With PET-OMat-S (machine-learned potential), we obtain for wurtzite indium(III) nitride (+2.4% isotropic strain within the (0001) plane) an atomic volume of 16.6 Å³/atom. In experiments on unstrained InN (P63mc), the volume is 15.39 Å³/atom (diffraction). With r2SCAN+rVV10, we obtain for rhombohedral PSN (space group R3m) an atomic volume of 13.6 Å³/atom. With PET-OMat-S (machine-learned potential), we obtain for tetragonal Ga-Sn compound GaSn (space group I-4m2) an atomic volume of 23.9 Å³/atom. With r²SCAN, we obtain for tetragonal CdCu2S2 (cadmium copper sulfide) (space group I4/mmm) an atomic volume of 16.6 Å³/atom. Calculations on rhombohedral rhodium(VI) oxide (RhO3) (space group R-3c) with r²SCAN yield an atomic volume of 10.2 Å³/atom. Calculations on orthorhombic RbCuTe (rubidium copper telluride) (space group Pmma) with r2SCAN+rVV10 yield an atomic volume of 33.7 Å³/atom. With r²SCAN, we obtain for tetragonal Pb3O2S (space group I4/mmm) an atomic volume of 24.9 Å³/atom. Calculations on Nb (space group Im-3m) (+1.5% biaxial strain in the (001) plane) with LAK yield an atomic volume of 19.6 Å³/atom. When unstrained Nb (Im-3m) is measured, the volume is 18.56 Å³/atom (diffraction). With r²SCAN, we obtain for orthorhombic lithium tetrahydridogallate (LiGaH4) (space group Pmn21) an atomic volume of 10.6 Å³/atom. With rev-vdW-DF2, we obtain for tetragonal calcium disilicide (CaSi2) (space group I4/mmm) an atomic volume of 23.0 Å³/atom. Measurements on CaSi2 (P-3m1) find a volume of 22.25 Å³/atom (diffraction). Calculations on Sc2AlN3 (space group P-3m1) with GGA-PBE yield an atomic volume of 10.5 Å³/atom. Calculations on trigonal ZrNbN (zirconium niobium nitride) (space group P3m1) with GGA-PBEsol yield an atomic volume of 14.6 Å³/atom. Calculations on AlP2 (space group P6/mmm) with GGA-PBE yield an atomic volume of 15.8 Å³/atom. Calculations on KZn(SO4)Cl (space group P3) with r²SCAN yield an atomic volume of 18.7 Å³/atom. Calculations on stishovite (silicon dioxide) with MACE-MPA-0 (machine-learned potential) yield an atomic volume of 8.1 Å³/atom. In the lab, it shows a volume of 7.76 Å³/atom (diffraction). With GGA-PBE, we obtain for monoclinic Gd3SbO3 (space group C2/m) an atomic volume of 19.6 Å³/atom. In experiments on Gd3SbO3 (C2/m), the volume is 19.30 Å³/atom (293 K, diffraction).